DFT results

We ran DFT (r2SCAN) on HfCoZn3 (space group P21/m) and found that its energy above the ground-state hull is 40 meV atom⁻¹, its cohesion energy is 3.28 eV per atom, its N(EF) is 0.35 per eV per atom, its bare Sommerfeld coefficient is 4.15 mJ/(mol K²), its ρ is 9.76 g/cm3 and its spin-orbit-corrected formation energy per atom is -0.176 eV per atom.
When PaC2 (space group I4/mmm) is calculated with r2SCAN, quasi-harmonic to first order, at constant pressure, with the electrons' part, if any, the Cp(300 K) from r2SCAN is 58.8 J/(mol K).
As measured, SrNb2O6 (P21/c) has a standard entropy of 173.9 J/(mol K) (298.15 K, low-temperature heat capacity). We ran DFT (r2SCAN) on strontium metaniobate (SrNb2O6) (space group P21/c) and found that its S_vib(50 K) is 9.9 J/(mol K), its S_vib(100 K) is 41.4 J/(mol K), its S_vib(200 K) is 113.4 J/(mol K), its S_vib(298 K) is 175.5 J/(mol K), its S_vib(600 K) is 309.6 J/(mol K) and its S_vib(1000 K) is 419.4 J/(mol K).
We ran PBEsol+DMFT on Ti2VMoS8 (space group Pmm2) and found that its Sommerfeld constant is 7.33 mJ/(mol K²).
When intermetallic Y5PdAu4 (space group P4/mmm) is calculated with DFT (r2SCAN), the energy above the ground-state hull is 45 meV atom⁻¹, the cohesion energy is 4.75 eV per atom, the N(EF) is 0.55 per eV per atom, the bare Sommerfeld coefficient is 13.0 mJ/(mol K²), the ρ is 9.78 g/cm3 and the spin-orbit-corrected formation energy per atom is -0.929 eV per atom.
In experiments on TiC (Fm-3m), the Sommerfeld coefficient is 0.51 mJ/(mol K²) (B1 (NaCl type)). We ran r2SCAN with the coupling to phonons on rock-salt TiC (space group Fm-3m) (spin-orbit: if heavy) and found that its Sommerfeld coefficient γ (r2SCAN, SOC-corrected where applicable) is 0.71 mJ/(mol K²).
When InCr(BF4)F2 (space group P1) is calculated with r2SCAN+U, the constant-volume heat capacity at 50 K is 64.8 J/(mol K), the constant-volume heat capacity at 100 K is 104.4 J/(mol K), the constant-volume heat capacity at 200 K is 148.5 J/(mol K), the constant-volume heat capacity at 298 K is 173.7 J/(mol K), the constant-volume heat capacity at 600 K is 205.2 J/(mol K) and the constant-volume heat capacity at 1000 K is 216.9 J/(mol K).
We ran DFT (r2SCAN) on intermetallic Pd2TaAl (space group P4/mmm) and found that its energy above the ground-state hull is 64 meV atom⁻¹, its cohesion energy is 5.52 eV per atom, its N(EF) is 0.55 per eV per atom, its bare Sommerfeld coefficient is 5.20 mJ/(mol K²), its ρ is 11.6 g/cm3 and its spin-orbit-corrected formation energy per atom is -0.583 eV per atom.
When Ca2NbPt4Ge3 (calcium niobium platinum germanide) (space group P-4m2) is calculated with DFT (r2SCAN), the energy above the ground-state hull is 55 meV atom⁻¹, the cohesion energy is 5.30 eV per atom, the N(EF) is 0.69 per eV per atom, the bare Sommerfeld coefficient is 16.4 mJ/(mol K²), the ρ is 10.33 g/cm3 and the spin-orbit-corrected formation energy per atom is -0.796 eV per atom.
We ran PBEsol+DMFT on NbMoSeTe3 (space group P3m1) and found that its Sommerfeld constant is 10.986 mJ/(mol K²).
We ran DFT (r2SCAN) on W2IrB2 (space group Immm) and found that its energy above the ground-state hull is 56 meV atom⁻¹, its cohesion energy is 7.41 eV per atom, its N(EF) is 0.36 per eV per atom, its bare Sommerfeld coefficient is 4.25 mJ/(mol K²), its ρ is 17.09 g/cm3 and its spin-orbit-corrected formation energy per atom is -0.298 eV per atom.
When intermetallic MnCo2Ga4 (space group R-3m) is calculated with r2SCAN, harmonic, the ratio of upper to lower edge energy of the lowest-energy phonon gap with the r2SCAN meta-GGA (taken as 1 if gapless) is 1, the E_ZPE (r2SCAN) is 33.7 meV atom⁻¹ and the harmonic vibrational entropy at 298 K from r2SCAN is 217.7 J/(mol K).
When Y3Ir2NiAl3 (space group P-62m) is calculated with PBEsol+DMFT, the Sommerfeld constant is 13.914 mJ/(mol K²).
When Ni3Bi2Te2 (nickel bismuth telluride) (space group C2/m) is calculated with PBEsol+DMFT, the Sommerfeld constant is 12.110 mJ/(mol K²).
When Ca3Sc2Bi4 (space group C2/m) is calculated with r2SCAN+rVV10, the energy above the ground-state hull is 113 meV atom⁻¹, the cohesion energy is 3.66 eV per atom, the N(EF) is 0.11 per eV per atom, the bare Sommerfeld coefficient is 2.34 mJ/(mol K²), the ρ is 6.31 g/cm3 and the spin-orbit-corrected formation energy per atom is -0.837 eV per atom.
We ran PET-MAD, harmonic, at constant volume, on a structure that the potential relaxed and DFT didn't on Ag2IrWO6 (silver iridium tungsten oxide) (space group P-1) and found that its harmonic heat capacity at 298 K by a learned potential is 196 J/(mol K).
When Ti6Al2P (titanium aluminum phosphide) (space group P-62m) is calculated with DFT (r2SCAN), the energy above the ground-state hull is 19 meV atom⁻¹, the cohesion energy is 4.90 eV per atom, the N(EF) is 0.61 per eV per atom, the bare Sommerfeld coefficient is 12.96 mJ/(mol K²) and the ρ is 4.24 g/cm3.
We ran PBEsol+DMFT on intermetallic ReFe (space group Pmma) (lattice parameters set to MnFe values) and found that its Sommerfeld constant is 4.096 mJ/(mol K²).
When InCrSe2 (indium chromium selenide) (space group R-3m) is calculated with DFT (r2SCAN), the energy above the ground-state hull is 126 meV atom⁻¹, the cohesion energy is 3.32 eV per atom, the N(EF) is 0.27 per eV per atom, the bare Sommerfeld coefficient is 2.56 mJ/(mol K²) and the ρ is 5.69 g/cm3.
We ran DFT (r2SCAN) on ZrSi2-type hafnium disilicide (HfSi2) and found that its S_vib(50 K) is 4.2 J/(mol K), its S_vib(100 K) is 18.6 J/(mol K), its S_vib(200 K) is 50.1 J/(mol K), its S_vib(298 K) is 74.7 J/(mol K), its S_vib(600 K) is 123.3 J/(mol K) and its S_vib(1000 K) is 160.8 J/(mol K).
When KRa4F10 (potassium radium fluoride) (space group I4/m) is calculated with DFT (r2SCAN), the energy above the ground-state hull is 52 meV atom⁻¹, the cohesion energy is 4.65 eV per atom, the N(EF) is 1.12 per eV per atom, the bare Sommerfeld coefficient is 39.6 mJ/(mol K²), the ρ is 5.86 g/cm3 and the spin-orbit-corrected formation energy per atom is -3.624 eV per atom.
When La2Ir2AsPO2 (space group P4mm) is calculated with DFT (r2SCAN), the energy above the ground-state hull is 0.0 meV atom⁻¹, the cohesion energy is 6.38 eV per atom, the N(EF) is 0.28 per eV per atom, the bare Sommerfeld coefficient is 5.20 mJ/(mol K²), the ρ is 9.34 g/cm3 and the spin-orbit-corrected formation energy per atom is -2.110 eV per atom.
When intermetallic Ta3V3Pt2 (space group Pmm2) is calculated with DFT (r2SCAN), the energy above the ground-state hull is 20 meV atom⁻¹, the cohesion energy is 6.61 eV per atom, the N(EF) is 0.68 per eV per atom, the bare Sommerfeld coefficient is 12.72 mJ/(mol K²), the ρ is 14.31 g/cm3 and the spin-orbit-corrected formation energy per atom is -0.469 eV per atom.
Measurements on Ag2CO3 (P21/m) at ambient pressure find a heat capacity of 112.3 J/(mol K) (298.15 K, evaluated compilation) and a standard entropy of 167.36 J/(mol K) (298 K). When monoclinic disilver carbonate (Ag2CO3) (at a pressure of 12 GPa) is calculated with DFT (r2SCAN), the lowest optical phonon frequency at Γ (imaginary shown as negative) is 30.96 cm⁻¹, the average linear CTE at 300 K is 10.64 ppm/°C, the average Grüneisen parameter at 300 K is 1.551, the Cp at 300 K is 105.90 J/(mol K) and the entropy (298.15 K) is 142.02 J/(mol K).